DFT results

Na3PAs2I2 (space group Fmm2) / PET-OMAD-S (machine-learned potential) / G_Hill 7.15 GPa / Young's modulus E in the Hill approximation 17.54 GPa / VRH Poisson's ratio 0.227 / polycrystalline P-wave velocity 2.494 km s⁻¹ / polycrystalline transverse sound velocity 1.483 km s⁻¹ / Debye characteristic temperature from elastic data 153.7 K
Mg3SSe2 (space group I-4m2) / PET-OMat-S (machine-learned potential) / G_Hill 16.45 GPa / Young's modulus E in the Hill approximation 44.29 GPa / elastic stiffness constant C11 75.21 GPa / elastic stiffness constant C12 27.63 GPa / elastic stiffness constant C13 41.40 GPa / elastic stiffness constant C33 60.26 GPa
CaZnSbF (space group P4/nmm) / LDA / G_Hill 12.20 GPa / Young's modulus E in the Hill approximation 34.38 GPa / elastic stiffness constant C11 131.8 GPa / elastic stiffness constant C12 25.98 GPa / elastic stiffness constant C13 42.74 GPa
cubic K3Bi / PBEsol / G_Hill 6.81 GPa / Young's modulus E in the Hill approximation 17.40 GPa / elastic stiffness constant C11 15.94 GPa / elastic stiffness constant C12 11.54 GPa / elastic stiffness constant C44 13.84 GPa
AlAs / PBEsol / G_Hill 39.57 GPa / Young's modulus E in the Hill approximation 100.4 GPa / elastic stiffness constant C11 108.1 GPa / elastic stiffness constant C12 54.36 GPa / elastic stiffness constant C44 51.31 GPa; vs lab value: shear modulus 44 GPa, Young's modulus 116 GPa, C11 120.5 GPa (cubic, 298 K), C12 57.2 GPa (zinc blende, 300 K), C44 59.4 GPa (cubic, 298 K)
4H-Ge (space group P63/mmc) / CHGNet 0.3.0 (machine-learned potential) / G_Hill 3.53 GPa / Young's modulus E in the Hill approximation 10.36 GPa / elastic stiffness constant C11 57.56 GPa / elastic stiffness constant C12 52.18 GPa / elastic stiffness constant C13 50.61 GPa / elastic stiffness constant C33 58.95 GPa; vs lab value: Ge (Fd-3m): shear modulus 52 GPa (300 K, sqrt(C44(C11-C12)/2) from single-crystal constants), Young's modulus 133 GPa (polycrystal, 298 K)
CdZrO3 (space group R-3) / LDA / G_Hill 48.55 GPa / Young's modulus E in the Hill approximation 132.5 GPa / elastic stiffness constant C11 291.1 GPa / elastic stiffness constant C12 176.0 GPa / elastic stiffness constant C13 108.6 GPa
NiPd (space group I41/amd) / EAM (force field) / G_Hill 45.62 GPa / Young's modulus E in the Hill approximation 124.7 GPa / elastic stiffness constant C11 183.7 GPa / elastic stiffness constant C12 147.1 GPa / elastic stiffness constant C13 137.8 GPa / elastic stiffness constant C33 196.5 GPa
CuCaP (space group P-62m) / PET-OMAD-S+D3(BJ) (machine-learned potential) / G_Hill 66.41 GPa / Young's modulus E in the Hill approximation 162.1 GPa / elastic stiffness constant C11 168.7 GPa / elastic stiffness constant C12 50.95 GPa / elastic stiffness constant C13 61.68 GPa / elastic stiffness constant C33 185.0 GPa
Li8SiGeO8 (space group Amm2) / MACE-MPA-0 (machine-learned potential) / G_Hill 52.12 GPa / Young's modulus E in the Hill approximation 130.7 GPa / highest Γ-point phonon frequency of the simulation cell 856.7 cm-1 / Li4GeO4–Li4SiO4 mixing energy (Cmcm endmembers as reference) 1.610 meV atom⁻¹ / VRH Poisson's ratio 0.253 / polycrystalline P-wave velocity 7.679 km s⁻¹
half-Heusler TiPtSn / PBEsol / G_Hill 60.79 GPa / Young's modulus E in the Hill approximation 160.9 GPa / elastic stiffness constant C11 217.7 GPa / elastic stiffness constant C12 119.3 GPa / elastic stiffness constant C44 70.00 GPa
LiI (space group Fm-3m) / LDA / G_Hill 17.15 GPa / Young's modulus E in the Hill approximation 42.16 GPa / elastic stiffness constant C11 49.33 GPa / elastic stiffness constant C12 14.24 GPa / elastic stiffness constant C44 16.89 GPa; vs lab value: shear modulus 10.89 GPa (NaCl structure, polycrystal, 298 K, Voigt-Reuss-Hill average of single-crystal constants, from single-crystal elastic constants), Young's modulus 27.45 GPa (NaCl structure, polycrystal, 298 K, Voigt-Reuss-Hill average of single-crystal constants, from single-crystal elastic constants), C11 29.07 GPa (NaCl type, single crystal, 295 K), C12 14 GPa (NaCl type, 298 K, adiabatic), C44 14.2 GPa (at room temperature)